USbSe$_{4}$ (space group C2/m) by r2SCAN+rVV10 => magnitude of the U spin magnetic moment with spin-orbit coupling 1.24 Bohr magnetons
LaBiAl$_{2}$O$_{6}$ (space group Imm2), -3% uniaxial strain along [100] by SevenNet-0 (machine-learned potential) => min. optical phonon freq. at Γ (imag. as negative) 17.72 cm^-1
Sr$_{4}$GeAs$_{4}$ (space group P4$_{2}$/nmc) by HSE06 hybrid DFT => calculated bandgap energy 0.66 eV
CaNiOS (space group Cmc2$_{1}$) by r2SCAN meta-GGA => calculated bandgap energy 0.00 eV
Y$_{6}$Rh$_{5}$Pd (space group Cmmm) by r2SCAN meta-GGA => calculated bandgap energy 0.00 eV
thortveitite (Sc$_{2}$Si$_{2}$O$_{7}$) (space group C2/m), temperature: 300 by r2SCAN meta-GGA => lattice contribution to the c-axis thermal conductivity at 300 K from Boltzmann transport theory at the r2SCAN level 11.83 W/m-K, phonon thermal conductivity divided by linear expansion coefficient at 300 K from r2SCAN 4.04 MW/m [experiment: thermal conductivity 9.3 W/(m K) (polycrystal, 295 K, steady-state thermoreflectance)]
KTe$_{2}$F$_{9}$ (space group P-1) by r2SCAN+rVV10 => stiffness matrix element C$_{24}$ 2.1 GPa, stiffness matrix element C$_{25}$ -0.4 GPa, stiffness matrix element C$_{26}$ -1.7 GPa, stiffness matrix element C$_{34}$ 3.6 GPa, stiffness matrix element C$_{35}$ 3.0 GPa, stiffness matrix element C$_{36}$ 1.3 GPa
Ir$_{3}$Al (space group I4/mcm), at 15 GPa by LAK => calculated bandgap energy 0.00 eV
K$_{3}$SbS$_{4}$ (space group Cmc2$_{1}$) by r2SCAN+rVV10 => electron density-of-states effective mass 1.4 m_e, conduction-band effective DOS at 300 K 4e+19 cm⁻³, energy offset of the second conduction band from the first 0.00 eV, hole effective mass 2.0 m_e, m*$_{DOS}$,h 2.3 m_e, effective density of states in the valence band at 300 K 8.9e+19 cm⁻³
MgPd$_{6}$Bi (space group P4/mmm) by r2SCAN meta-GGA => ε$_{1}$ at 633 nm -5.9, absorptive part ε$_{2}$ of the complex permittivity for 633 nm light 28
Sr$_{2}$Al$_{2}$GeO$_{7}$ (space group P2$_{1}$) by r2SCAN meta-GGA => Bader volume averaged over Sr sites 17.1 Å3, Bader volume averaged over Al sites 3.5 Å3, Bader volume averaged over Ge sites 8.0 Å3, Bader volume averaged over O sites 16.9 Å3
Hg$_{2}$P$_{3}$Cl (space group C2/c), at 600 K by r2SCAN meta-GGA => third-order anharmonic force in classically sampled thermal configurations as a percent of the harmonic force 22, four-phonon scattering as a percentage of all scattering of heat-carrying phonons 40, wave-like tunneling share of κ$_{L}$ in percent 20
Al$_{4}$GeC$_{4}$ (space group P6$_{3}$mc), neutral Al monovacancy by r2SCAN meta-GGA => change in net spin moment caused by a single vacancy 1.19 Bohr magnetons
SrCaO2 (space group R-3m), electrons by HSE06 with spin–orbit coupling => thermopower at 600 K for a doping level of 1e+18 cm⁻³ -610 μV/K, thermopower at 600 K for a doping level of 1e+19 cm⁻³ -412 μV/K, thermopower at 600 K for a doping level of 1e+20 cm⁻³ -221 μV/K, thermopower at 600 K for a doping level of 1e+21 cm⁻³ -72 μV/K
beta-Co$_{2}$As$_{2}$O$_{7}$ (space group C2/m) by GW (G0W0 from r2SCAN) => calculated bandgap energy 3.41 eV
Al$_{2}$GeO$_{5}$ (space group Cmcm) by HSE06 hybrid DFT => calculated minimum vertical gap between the valence and conduction bands 6.02 eV, calculated band gap in the presence of spin-orbit coupling 6.02 eV
amorphous La–Al–Hf–Zr–O–N (18.2 at.% La, 9.3 at.% Al, 7.6 at.% Hf, 7.2 at.% Zr, 31.1 at.% O and 26.5 at.% N) by r2SCAN+rVV10 (remark: a learned potential made the glass) => density 6.188 g/cm³, elastic modulus 105.744 GPa, average number of nearest neighbors per cation 5.524, average nearest-neighbor bond length 2.277 angstrom, formation energy E$_{f}$ -2.621 eV per atom
PbV2O6 (space group C2/m) by r2SCAN+rVV10 => stiffness matrix element C$_{44}$ 22.9 GPa, stiffness matrix element C$_{55}$ 27.8 GPa, stiffness matrix element C$_{66}$ 68.7 GPa, stiffness matrix element C$_{15}$ -7.1 GPa, stiffness matrix element C$_{25}$ -19.9 GPa, stiffness matrix element C$_{35}$ -27.2 GPa
LiZn(CO3)(OH) (space group Pmn21), (100) surface, ending in LiZn(CO3)(OH) over LiZn(CO3)(OH), from the bulk band edges by r2SCAN meta-GGA => CBM depth below vacuum 2.29 eV
Ba$_{3}$BN$_{3}$ (space group P4/mmm) by HSE06 hybrid DFT => calculated direct gap E$_{g}$,dir 1.431 eV
Ca$_{5}$Sb$_{3}$ (space group P6$_{3}$/mcm) by r2SCAN+rVV10 => F$_{vib}$ including zero-point energy at 50 K 24 meV atom⁻¹, F$_{vib}$ including zero-point energy at 100 K 19 meV atom⁻¹, F$_{vib}$ including zero-point energy at 200 K -5 meV atom⁻¹, F$_{vib}$ including zero-point energy at 298 K -40 meV atom⁻¹, F$_{vib}$ including zero-point energy at 600 K -192 meV atom⁻¹, F$_{vib}$ including zero-point energy at 1000 K -452 meV atom⁻¹
K$_{2}$Mn$_{3}$V$_{2}$O$_{8}$(CO$_{3}$) (space group P6$_{3}$/m), at 300 K by r2SCAN+U => frequency ω at which the normalized cumulative κ$_{L}$ reaches 50% 62 cm^-1, frequency ω at which the normalized cumulative κ$_{L}$ reaches 90% 173 cm^-1
ZnAlNO (space group Pmc2$_{1}$) by revPBE0 => calculated direct gap E$_{g}$,dir 4.621 eV
Rh$_{2}$MnAl (space group P4/mmm) by r2SCAN with spin–orbit coupling => MAE per unit volume -0.24 MJ/m³, E$_{MCA}$ -0.082 meV per magnetic atom, spin magnetization 0.93 T
Ni(IO$_{3}$)$_{2}$·4H$_{2}$O (space group P2$_{1}$/c) by r2SCAN+rVV10 => mean net atomic charge of Ni from Bader analysis 1.39 e, mean net atomic charge of H from Bader analysis 0.64 e, mean net atomic charge of I from Bader analysis 2.68 e, mean net atomic charge of O from Bader analysis -1.19 e
La2Si3O9 (space group P63/m), holes by r2SCAN with spin–orbit coupling => largest ratio of power factor to scattering time at 300 K 11 ×10¹⁰ W/(m K² s), largest ratio of power factor to scattering time at 600 K 16 ×10¹⁰ W/(m K² s), largest ratio of power factor to scattering time at 900 K 17 ×10¹⁰ W/(m K² s)
(10-11)-oriented Zr$_{5}$Ga$_{3}$ surface (space group P6$_{3}$/mcm), Ga termination above Zr and, on the other side, 2 Zr termination above Ga by r2SCAN meta-GGA => mean specific surface energy 1.88 J m⁻², isotropic part of the mean tensile surface stress 1.2 N/m
MnNb$_{2}$S$_{6}$ (space group C2/m) by r2SCAN+rVV10 => stiffness matrix element C$_{46}$ 1.1 GPa
Sr$_{2}$Mn$_{2}$CmO$_{7}$ (space group I4/mmm) by r2SCAN+U => m(Mn) 3.05 Bohr magnetons, Cm magnetic moment -6.64 Bohr magnetons
InSiTe3 (space group P-31m) by r2SCAN+D3(BJ) => min. optical phonon freq. at Γ (imag. as negative) 38.05 cm^-1
In$_{8}$As$_{7}$P (space group F-43m), H in an interstitial position, in the growth that favours it most by r2SCAN+rVV10 with HSE06 band edges => defect formation enthalpy with the Fermi energy at midgap 1.24 eV
CaHf$_{4}$Ir$_{5}$ (space group P4/mmm) by r2SCAN meta-GGA => λ at the reflectance dip 460 nm, reflectivity at the bottom of the spectral dip 34 %